According to HSE06, elpasolite Cs$_2$NaScF$_6$ has a calculated minimum direct energy gap of 9.46 eV and a calculated band gap with SOC of 9.38 eV.
According to HSE06, CaSc2O4 (Pnma) has a calculated minimum direct energy gap of 5.22 eV and a calculated band gap with SOC of 5.22 eV.
At the r2SCAN+rVV10 level, I6 K1 Na2 Sm1 (R3, rhombohedral) (remark: 4f levels left out) shows a calculated minimum direct energy gap of 3.83 eV, a calculated band gap with SOC of 3.44 eV and a calculated min. direct gap (incl. SOC) of 3.49 eV.
According to PBE0, SrMg2(PO4)2 (P-3) (no spin) has a calculated minimum direct energy gap of 7.44 eV and a density ρ of 2.90 g/cc.
At the HSE06 level, Al1 N1 O5 Si1 Y2 (C2, monoclinic) shows a calculated minimum direct energy gap of 5.63 eV.
At the GW (G0W0 from r2SCAN) level, Br1 H2 Tb1 (R$\bar{3}$m, rhombohedral) (remark: 4f levels left out) shows a calculated minimum direct energy gap of 3.58 eV, a Z$_{VBM}$ of 0.80 and a QP renormalization factor Z$_{CBM}$ of 0.81.
According to HSE06, C$_{14}$H$_8$Br$_2$ (P2$_1$, monoclinic) has a calculated minimum direct energy gap of 3.68 eV and a calculated band gap with SOC of 3.60 eV.
According to HSE06, Na2MnHf2Se6 (C2/m) has a calculated minimum direct energy gap of 1.91 eV and a calculated band gap with SOC of 1.90 eV.
At the r2SCANh level, Cd1 K2 S2 Se1 Sn1 Te1 (Cm, monoclinic) shows a calculated minimum direct energy gap of 2.88 eV and a density ρ of 4.12 g/cc.
According to HSE06, In3AlN4 (Cm) has a calculated minimum direct energy gap of 1.41 eV and a calculated band gap with SOC of 1.41 eV.
According to CAM-B3LYP, Y3Ga5O12 (Ia-3d) (on the r2SCAN structure) has a calculated minimum direct energy gap of 8.53 eV. In experiments on Y3Ga5O12 (Ia-3d), the band gap is 6.6 eV (garnet, 298 K).
According to HSE06, Na2GdIO6 (P21/c) has a calculated minimum direct energy gap of 4.66 eV and a calculated band gap with SOC of 4.56 eV.
According to HSE06, Li5CuSe3 (C2/c) has a calculated minimum direct energy gap of 2.95 eV and a calculated band gap with SOC of 2.93 eV.
According to HSE06, C$_{20}$H$_{28}$CuNa$_2$O$_{26}$ (C2/m, monoclinic) has a calculated minimum direct energy gap of 3.57 eV.
At the r2SCAN level, Al4 Ba1 Se7 (Pc, monoclinic) shows a calculated minimum direct energy gap of 2.96 eV.
According to HSE06, chalcopyrite silver gallium telluride has a calculated minimum direct energy gap of 1.23 eV and a calculated band gap with SOC of 1.01 eV. In the lab, it shows a band gap of 1.32 eV (chalcopyrite, 300 K) and a band gap of 1.32 eV.